Simulation summary

We ran DFT-r2SCAN on Pt2Pd2Rh (No. 166) and found that its Fermi-level density of states g(EF) in the presence of SOC is 1.35 per eV per atom.
When formic acid (CH2O2) (No. 33) is calculated with r2SCAN+rVV10, the hull distance is 119 meV per atom, the cohesive energy of the solid is 4.55 eV atom⁻¹ and the density ρ is 1.69 g cm⁻³.
When CdNiP2O7 (C2) is calculated with r2SCAN+U, the density ρ is 4.60 g cm⁻³ and the ΔE vs. competing phases is 7 meV per atom.
When Sr2Pd3Ge (R-3m) is calculated with DFT-r2SCAN, the worst-axis resistivity scaling figure of merit ρ0 × λ is 23.1 ×10⁻¹⁶ Ω m².
When Nb10CoRh (C2/m) (+3% biaxial strain in the (100) plane, other dimensions held) is calculated with DFT-PBEsol, the softest optical mode frequency at q = 0 (negative if unstable) is -58.39 1/cm.
We ran DFT-HSE06 on Bi3Ba6Se2 (No. 139) and found that its calculated energy band gap is 0.00 eV.
We ran PBEsol+DMFT at 600 K with a fixed double counting on LaYFe2Rh2GeSi3 (P4mm) (double counting: fixed, bands: pbesol, kelvin: 600) and found that its minimum of the magnetic-ion character at the VBM and at the CBM (DMFT, 0 if gapless or if the gap is set by a wide band) is 0.00 %.
We ran r2SCAN+rVV10 on LiGeSbTe3 (P3m1) and found that its in-plane (ab) electron effective mass is 0.25 m_e and its electron effective mass along the c axis is 0.92 m_e.
When ordered Ti0.5Zr1.5NbN3 (No. 187) is calculated with DFT-r2SCAN, the intrinsic resistivity at 300 K is 55.4 uOhm cm.
When C10N2SeF6 (No. 4) is calculated with DFT-HSE06, the calculated energy band gap is 2.61 eV.
When W4Nb2C3N3 (No. 156) is calculated with DFT-PBEsol, the electronic DOS in a window of about ±0.4 eV centered on the Fermi energy is 0.275 states/eV per atom.
Experimentally, undoped RuAl2 (Fddd) has a band gap of 0.3 eV (polycrystal, 95% dense, Arrhenius fit of resistivity above 500 K). We ran mTASK on Hf substituting for Al in RuAl2 (Fddd) (1 in 16) and found that its calculated largest spacing between adjacent energy levels near the Fermi level is 0.381 eV and its calculated energy of the lowest unoccupied state relative to the highest occupied state is 0.000 eV.
When CdTl3Br6 (No. 14) is calculated with r2SCAN+rVV10, the worst-axis resistivity scaling figure of merit ρ0 × λ is 137 ×10⁻¹⁶ Ω m².
We ran DFT-HSE06 on Sn2CuAu2Ni (No. 71) (+1.5% uniaxial strain along [001]) and found that its softest optical mode frequency at q = 0 (negative if unstable) is 45.50 1/cm.
We ran DFT-r2SCAN on ordered Mg0.25Hg0.25Zn0.5S (No. 160) and found that its softest optical mode frequency at q = 0 (negative if unstable) is 29.31 1/cm.
When GaCdCaSr (No. 216) is calculated with DFT-PBEsol, the intrinsic resistivity at 300 K is 31.9 uOhm cm.